Calculated properties

At the r2SCAN+rVV10 level, IrPtBi4 (P2/m) shows a unscreened plasma energy of free electrons of 6.76 eV, a least unscreened plasma energy over polarisations of 6.06 eV, a lowest plasmon of 16.29 eV, a plasmonic quality −ε1/ε2 at 633 nm of 0.29, a sunlight absorbed by an opaque piece of 31 % and a daylight through a 10 nm film of 20 %.
According to MS-PBEl, Ag$_\text{Ga}$ in rhombohedral GaLaO$_3$ (on 1 of 8 sublattice sites) has a calculated widest gap near the Fermi level of 2.301 eV and a calculated gap between filled and empty levels of 0.801 eV. As measured, undoped GaLaO3 (Pnma) has a band gap of 4.4 eV.
According to r²SCAN, Sc$_6$ZnS$_4$ (No. 63) has a nearest neighbours (Sc–S) of 2.52 Å and a nearest neighbours (Zn–Sc) of 2.79 Å.
At the r2SCAN+rVV10 with HSE06 band edges level, monoclinic Ga$_2$O$_3$(100) grown on cubic CsPbBr$_3$(100) shows a valence offset (film less substrate) of -2.91 eV.
According to r2SCAN with spin–orbit coupling, mobile electrons in W$_2$Sr$_3$O$_9$ (No. 15) has a Seebeck coefficient at 300 K (doping 1e+18 per cm³) of -533 μV/K, a Seebeck coefficient at 300 K (doping 1e+19 per cm³) of -337 μV/K, a Seebeck coefficient at 300 K (doping 1e+20 per cm³) of -157 μV/K and a Seebeck coefficient at 300 K (doping 1e+21 per cm³) of -54 μV/K.
At the r2SCAN shifted to the HSE06 gap level, Sr2BiTaO6 (P4mm) shows a refractive index at 589 nm (across c) of 2.14 and a refractive index at 589 nm (along c) of 2.34.
According to r2SCAN+rVV10, the interface between Zn(0001) and NaCl(001) (remark: this method failed a lab check: a work of adhesion's change between two substrates) has a work of separation of 0.29 J/m², a work of adhesion (at most twice the metal's surface energy) of 0.29 J/m² and a contact angle of 120 degrees.
According to r2SCAN+rVV10, Hf$_{0.68}$Si$_{0.32}$O$_{1.405}$N$_{0.396}$ glass (remark: a learned potential made the glass) has a harmonic heat capacity (500 K) of 0.377 J/(g K) and a harmonic heat capacity (600 K) of 0.394 J/(g K).
At the LDA level, PtSSe (No. 8) shows a volume of 18.8 Å³/atom.
At the MS-B86bl level, Au$_3$Pd$_4$Ta$_2$ (No. 12) shows a volume of 15.8 Å³/atom.
At the r2SCAN+rVV10 with HSE06 band edges level, orthorhombic Y$_3$TaO$_7$(010) grown on orthorhombic LiC(011), coincidence cell 2 shows a valence offset (film less substrate) of 0.0908 eV and a conduction offset (film less substrate) of 0.513 eV.
At the r²SCAN level, Ca2AgAu7 (P-4m2) shows an interband ε2 (0.5 eV) of 71, an interband ε2 (0.75 eV) of 36, an interband ε2 (1 eV) of 20, an interband ε2 (1.25 eV) of 16, an interband ε2 (1.5 eV) of 15 and an interband ε2 (2 eV) of 9.2.